Calculated properties

r²SCAN run on Al2PAs (space group No. 160) finished: average volume per atom = 21.6 Å3/atom
r²SCAN run on SrCu2O3 (space group No. 65) finished: average volume per atom = 13.2 Å3/atom
r²SCAN run on Ca3Cu8Ga (space group No. 160) finished: average volume per atom = 15.9 Å3/atom
optB86b-vdW run on HfZrSeS5 (space group Pm) finished: average volume per atom = 21.1 Å3/atom
GGA-PBEsol run on AgAsS (space group No. 62) finished: average volume per atom = 22.7 Å3/atom
r²SCANh run on CuAu-type NbIr finished: average volume per atom = 15.7 Å3/atom; vs measured: volume = 15.68 Å³/atom (diffraction)
GGA-PBEsol run on Cd3Se2Te (space group No. 25) finished: average volume per atom = 30.0 Å3/atom
r²SCAN+U run on LiFeSiO4 (space group No. 7) finished: average volume per atom = 11.9 Å3/atom
r²SCAN run on Ta2Nb3TiC6 (space group P3m1) finished: average volume per atom = 11.0 Å3/atom
r²SCAN run on WRh (space group No. 129) finished: average volume per atom = 14.8 Å3/atom
r²SCAN+D4 run on Sr2CuO2Br2 (space group No. 139) finished: average volume per atom = 19.8 Å3/atom; vs measured: volume = 19.50 Å³/atom (diffraction)
SevenNet-0 (machine-learned potential) run on Ca2Nb2Ni11Pd (space group No. 139) finished: average volume per atom = 13.7 Å3/atom
PET-MAD-S 1.6 (machine-learned potential) run on InGa6Sb5As2 (space group No. 160) finished: average volume per atom = 28.0 Å3/atom
r²SCAN run on K3Ag(SCN)4 (space group No. 14) finished: average volume per atom = 21.9 Å3/atom; vs measured: volume = 21.78 Å³/atom (293 K, diffraction)
HSE06+D3 run on InSb3Se2Te4 (space group No. 6) finished: average volume per atom = 30.4 Å3/atom
r²SCAN+rVV10 run on Cu2HgGeTe3S (space group No. 8) finished: average volume per atom = 25.9 Å3/atom